Computed values

crystal  space group  system  experiment  method  remark  result
La<sub>4</sub>SbTeSe<sub>2</sub>  No. 74  -  -  r²SCAN+rVV10  -  intraband plasma frequency 2.94 eV; r.m.s. Fermi speed 4.55 ×10⁵ m/s; bulk resistivity × electron mean free path 27.9 ×10⁻¹⁶ Ω m²; lowest plasma frequency ω<sub>p</sub> 2.75 eV; ω<sub>p</sub>,max 3.17 eV; best-axis ρλ 24.0 ×10⁻¹⁶ Ω m²
GeAsSe  -  Te<sub>As</sub> in a sheet, 1 in every 12 substituted  -  HSE06  doubtful: it includes the strain energy of another functional's geometry  substitution energy E<sub>sub</sub> 1.01 eV
Zr<sub>2</sub>InC MAX phase  -  -  -  r2SCAN  -  magnitude of e²qQ/h at the In site 506 MHz; highest ν<sub>NQR</sub>(In) 84.4 MHz; main component V<sub>zz</sub> of the EFG tensor at C 0.19 ×10²¹ V/m²; C quadrupolar asymmetry parameter η<sub>Q</sub> 0.00
CuRuO<sub>4</sub>  No. 30  -  -  r²SCAN+DMFT at 600 K  -  smaller of the magnetic-ion shares of the valence and conduction band edge states in DMFT, taken as 0 when no gap exists or a wide band sets it 0.00 %
BaSr<sub>2</sub>Po<sub>3</sub>  No. 164  -  -  r²SCAN+rVV10 shifted to the HSE06 gap  -  n<sub>o</sub>(589 nm) 2.86; real part of the refractive index for E ∥ c at 589 nm 2.88
defect chalcopyrite mercury indium selenide  -  -  -  r²SCAN+rVV10  -  bulk elastic modulus 34 GPa
Li3PbF7  Cm  -  -  HSE06  -  computed E<sub>g</sub> (direct) 5.11 eV; computed electronic band gap E<sub>g</sub> with SOC included 4.92 eV; computed smallest direct gap including spin–orbit coupling (SOC) 5.14 eV
Ba<sub>2</sub>Pb<sub>3</sub>O<sub>8</sub>  No. 12  -  -  r2SCAN  -  B/G 3.14; longitudinal wave speed c<sub>L</sub> 4.11 km/s; transverse sound velocity 1.94 km/s; Debye-averaged speed of sound 2.19 km/s; Θ<sub>D</sub> 249 K; κ<sub>min</sub> 0.65 W/m·K
ordered CdSn<sub>0.5</sub>Ge<sub>0.5</sub>P<sub>2</sub>  No. 82  -  -  HSE06  -  computed E<sub>g</sub> (direct) 1.41 eV
Sr<sub>2</sub>Fe<sub>2</sub>(PO<sub>4</sub>)<sub>3</sub>F<sub>2</sub>  No. 2  -  -  r²SCAN+U  -  rigidity modulus 38.2 GPa; Young's modulus (Y) 96.9 GPa; ν 0.27; density 3.75 g cm⁻³; bulk modulus 66.7 GPa; universal anisotropy factor A<sub>U</sub> 0.81
Na3Sr3GaP4  P63mc  -  -  r²SCAN+rVV10  -  closest Ga–P contact distance 2.41 Å; closest Na–P contact distance 2.86 Å; closest Sr–P contact distance 3.11 Å
Ba<sub>5</sub>Ga<sub>4</sub>Te<sub>4</sub>S<sub>7</sub>  No. 44  -  -  r²SCAN+rVV10  -  closest Ga–S contact distance 2.23 Å; closest Ga–Te contact distance 2.67 Å; closest Ba–S contact distance 3.09 Å
HfTiZnIn  No. 99  -  -  r2SCAN  -  formation energy per atom -0.23 eV atom⁻¹
Mg<sub>2</sub>Pd<sub>4</sub>Pt<sub>2</sub>B  No. 139  -  -  r2SCAN  -  interband ε<sub>2</sub> at 3 eV 10; interband ε<sub>2</sub> at 5 eV 5.6
Sb(SeO<sub>3</sub>)F<sub>3</sub>(0001) surface  No. 147  -  -  r²SCAN+rVV10  -  VBM depth below vacuum 10.19 eV
Mg4GaAl  Amm2  -  -  r2SCAN  -  intraband plasma frequency 7.61 eV; r.m.s. Fermi speed 11.0 ×10⁵ m/s; bulk resistivity × electron mean free path 9.78 ×10⁻¹⁶ Ω m²; lowest plasma frequency ω<sub>p</sub> 7.38 eV; ω<sub>p</sub>,max 7.73 eV; best-axis ρλ 9.48 ×10⁻¹⁶ Ω m²
C13H8ClNO4  Cc  -  -  r²SCAN+rVV10  -  cell volume per atom 10.9 Å^3/atom
cubic NbRuSb (100) deposited on tetragonal Ca<sub>4</sub>As<sub>2</sub>O (001)  -  -  -  r²SCAN+rVV10  -  work of separation (WoS) 1.76 J/m²; minimum interfacial distance 2.85 Å; interface dipole barrier 1.79 eV
RuIr6Ni  P4/mmm  neutral Ir vacancy (next to 8 Ir and 4 Ni), 32-atom cell  -  HSE06  -  DOS near E<sub>F</sub> (about ±0.4 eV) 0.857 states/eV per atom
Sn<sub>2</sub>MoO<sub>6</sub>  No. 136  -  -  r²SCAN+U  -  distance to the convex hull 17 meV atom⁻¹; density 6.63 g cm⁻³; E<sub>form</sub> (SOC) -1.974 eV atom⁻¹
Fr2Na3I5  C2/m  -  -  r²SCAN+rVV10  -  distance to the convex hull 40 meV atom⁻¹; density 4.41 g cm⁻³; E<sub>form</sub> (SOC) -1.528 eV atom⁻¹
ordered AlP<sub>0.5</sub>Sb<sub>0.5</sub>  No. 160  -  -  PBE0-1/3  -  computed lowest direct bandgap 2.439 eV
Ti2CoZn  P4/mmm  -  -  r²SCAN+rVV10  -  DOS near E<sub>F</sub> (about ±0.2 eV) 0.860 states/eV per atom; mean Fermi speed 2.692 10⁵ m/s
La<sub>4</sub>Rh<sub>3</sub>/AlAs (001) metal-semiconductor junction  -  -  -  r²SCAN with HSE06 band edges  this method failed its lab check  φ<sub>Bn</sub> 0.37 eV; φ<sub>Bp</sub> 1.63 eV
LiNb(PO<sub>4</sub>)<sub>2</sub>  No. 12  -  -  r²SCAN shifted to the HSE06 gap  -  RI (long-wavelength limit) 1.64; ion-clamped dielectric constant 2.71; real refractive index (589 nm) 1.68; long-wavelength birefringence 0.044; birefringence at 589 nm 0.053; Abbe value 23
Ta2O5  Cmmm  at 6 GPa  Ta2O5 (Amm2) at ambient pressure: band gap 4.0 eV (powder, diffuse reflectance)  HSE06  -  computed lowest direct bandgap 4.213 eV
Sr2Al2O5  Ima2  N on O's site, site 8c at 0.14 0.05 0.49  -  r²SCAN with HSE06 band edges  -  number of singly occupied orbitals in the +1 charge state 2; number of singly occupied orbitals in the 0 charge state 1; number of singly occupied orbitals in the -1 charge state 0.00
Ca<sub>2</sub>Cu<sub>3</sub>Ga  No. 194  -  -  r2SCAN  -  reflectance trough wavelength 650 nm; reflectance at the dip 54 %
C8H23AgN2O5  P-1  -  -  r²SCAN+rVV10  -  number of electrons in occupied 2p states per N atom 4.1; normalized first moment of the occupied N 2p projected density of states about the VBM -5.54 eV; number of electrons in occupied 1s states per H atom 0.6; normalized first moment of the occupied H 1s projected density of states about the VBM -6.06 eV
Y3Ni2Ge7  Cmmm  -  -  r2SCAN  -  main component V<sub>zz</sub> of the EFG tensor at Ni -0.55 ×10²¹ V/m²; Ni quadrupolar asymmetry parameter η<sub>Q</sub> 0.14; magnitude of e²qQ/h at the Ni site 2.14 MHz; highest ν<sub>NQR</sub>(Ni) 1.07 MHz
RuAsP  No. 31  -  -  HSE06 with spin–orbit coupling  -  n<sub>i</sub>(600 K) 9e+15 cm^-3; n<sub>i</sub>(900 K) 4.4e+17 cm^-3
KLaTeSe  No. 160  -  -  r²SCAN+rVV10  -  main component V<sub>zz</sub> of the EFG tensor at K -0.69 ×10²¹ V/m²; K quadrupolar asymmetry parameter η<sub>Q</sub> 0.00; magnitude of e²qQ/h at the K site 1.01 MHz; highest ν<sub>NQR</sub>(K) 0.507 MHz; main component V<sub>zz</sub> of the EFG tensor at La 3.31 ×10²¹ V/m²; La quadrupolar asymmetry parameter η<sub>Q</sub> 0.00